GW (G₀W₀@HSE06) predicts that orthorhombic CdPb3Se4 in Amm2 has a calculated E_g of 1.0 eV. r2SCAN+rVV10 with HSE06 band edges gives the MoSi2N4/MoSTe vdW heterojunction a conduction-band edge of MoSi2N4 above that of MoSTe of -0.382 eV. r2SCAN with HSE06 band edges gives the Se(N) defect in hexagonal Zr2N2Se in P6_3/mmc (in the growth limit that most favours this defect) a defect formation energy of the +1 charge state for E_F at the valence band edge of 1.85 eV and a defect formation energy of the 0 charge state for E_F at the valence band edge of 2.99 eV. DFT (r2SCAN) predicts that YIr2O6 in P-31m has an E_form of -1.7 eV per atom. DFT (r2SCAN) gives tetragonal Ga4ScCa3 in P4/mmm a mean atoms-in-molecules (AIM) basin volume for Ca of 14.7 Å^3, a mean atoms-in-molecules (AIM) basin volume for Sc of 12.7 Å^3 and a mean atoms-in-molecules (AIM) basin volume for Ga of 31.2 Å^3. r2SCAN+D3 gives orthorhombic ZrCuCsS3 in Cmcm a unit cell dimension a of 3.762 angstrom, a unit-cell parameter b of 15.322 angstrom and a lattice constant c of 9.809 angstrom. In the lab, it shows a = 3.781 Å (single crystal, 293 K, single-crystal X-ray diffraction, on the paper's own axes). DFT (r2SCAN) predicts that orthorhombic SnZnMg2F8 in Cmmm has a bulk elastic modulus of 92 GPa. r2SCAN+rVV10 gives triclinic C23H14O3 in P-1 an energy separation between the two highest valence bands of 0.02 eV. Meep, on r2SCAN predicts that Sc3ZrO in P4/mmm has a WGP extinction ratio at 365 nm of 21.5 dB and a transmission of the wire grid at 365 nm of 64 %. DFT (r2SCAN) gives MgNi3B2 in P6422 an imaginary part of the interband dielectric function at 3 eV of 11 and an imaginary part of the interband dielectric function at 5 eV of 8.3. r2SCAN with HSE06 band edges gives the N(O) defect in zircon-type ScPO4 in I4_1/amd (in the growth limit that most favours this defect) a defect formation energy E^f for a mid-gap Fermi level of 1.54 eV. DFT (r2SCAN) predicts that tetragonal Al2GaSc5 in I4/mcm has a ρλ along the worst axis of 41.6 ×10⁻¹⁶ Ω m².